Simulation summary

| crystal | symmetry | case | method | volume per atom [Å3/atom] | experiment |
|---|---|---|---|---|---|
| EuNi2Cu3 | P6/mmm, no. 191 | - | r²SCAN | 14 | - |
| ScInN2 | P3m1, no. 156 | under 8 GPa pressure | PET-OMat-S (machine-learned potential) | 14 | - |
| CdI2-type silicon disulfide | P-3m1, no. 164 | +2.25% [11-20] uniaxial strain | HSE06+D3(BJ) | 17 | unstrained SiS2 (I-42d): volume = 21.34 Å³/atom (diffraction) |
| PbAs | P63/mmc, no. 194 | - | r2SCAN+rVV10 | 26 | - |
| SrCaNBr | P63mc, no. 186 | - | r2SCAN+D4 | 22 | - |
| CaTiF6 (calcium hexafluorotitanate) | Fm-3m, no. 225 | +1% [110] uniaxial strain | r²SCAN | 18 | unstrained CaTiF6 (R-3m): volume = 16.99 Å³/atom (diffraction) |
| TiGa2Al | I4/mmm | - | r2SCAN+SOC | 15 | - |
| CdSiN2 | I-42d, no. 122 | (001) plane strained biaxially by +1.2% | HSE | 12 | - |
| KZn2BO3Cl2 | R32 | - | r²SCAN | 21 | - |
| MgAg6In | P4/mmm, no. 123 | - | r²SCAN | 18 | - |
| SrOs2O6 | P-31m, no. 162 | (0001) plane strained biaxially by +0.5% | SevenNet-l3i5 (machine-learned potential) | 14 | - |
| BaSnO3 (barium tin oxide) | Pnma, no. 62 | - | SevenNet-0+D3(BJ) (machine-learned potential) | 19 | BaSnO3 (Pm-3m): volume = 13.87 Å³/atom (diffraction) |